DFT results

alpha-trisilicon tetranitride, [0001], [11-20] shear strain component = +1.8% by v2-sregTM -> theoretical direct gap E_g,dir 4.924 eV [lab value: unstrained Si3N4 (P31c): optical gap = 5.6 eV (powder, diffuse reflectance edge)]
Hg7O3Cl2 (Pbcm), -2% biaxial strain in the (001) plane by HSE06 -> theoretical direct gap E_g,dir 1.959 eV, total energy per atom referenced to zero strain 3.884 meV per atom, avg. in-plane stress (+ = tension) -1.237 GPa
orthorhombic Li5AgH4At2 (C222, no. 21) by DSH -> theoretical direct gap E_g,dir 3.486 eV
tetragonal SNF (P-42_1c, no. 114), pressure: 1 GPa by GW (G0W0@r²SCAN) -> theoretical direct gap E_g,dir 6.178 eV, optical transition energy (median) 11.86 eV
CdZnSnSe4 (I-4) by HSE06 -> theoretical direct gap E_g,dir 1.847 eV, hole effective mass (harmonic mean over directions) 0.348 m₀
C6H4BBrO2 (C2/c), -1.5% biaxial strain in the (001) plane by r²SCAN+D3(BJ) -> theoretical direct gap E_g,dir 3.941 eV
rhombohedral KLi2Bi (R-3m, no. 166) by PBEsol+D3 -> theoretical direct gap E_g,dir 0.203 eV
NiAs-type BaO (P63/mmc), started as P63/mmc by HSE06 -> theoretical direct gap E_g,dir 3.875 eV [lab value: BaO (NaCl type, Fm-3m): smallest direct gap = 3.98 eV (single crystal, 2 K, direct gap at X point)]
monoclinic yttrium zirconate (Y2Zr2O7) (C2/m, no. 12) by r2SCAN -> theoretical direct gap E_g,dir 4.994 eV
orthorhombic CaZn4Se4Te (Imm2, no. 44), [100], [010] shear strain component = +1.5% by HSE06 -> theoretical direct gap E_g,dir 2.028 eV
cotunnite HfO2 (Pnma), +2% uniaxial strain along [010], other dimensions held by LDA (VWN) -> theoretical direct gap E_g,dir 3.494 eV [lab value: unstrained HfO2 (monoclinic, P21/c): smallest direct gap = 5.61 eV (powder, 300 K, diffuse reflectance)]
monoclinic BaSr7Si16 (Pm, no. 6) by r²SCANh -> theoretical direct gap E_g,dir 1.323 eV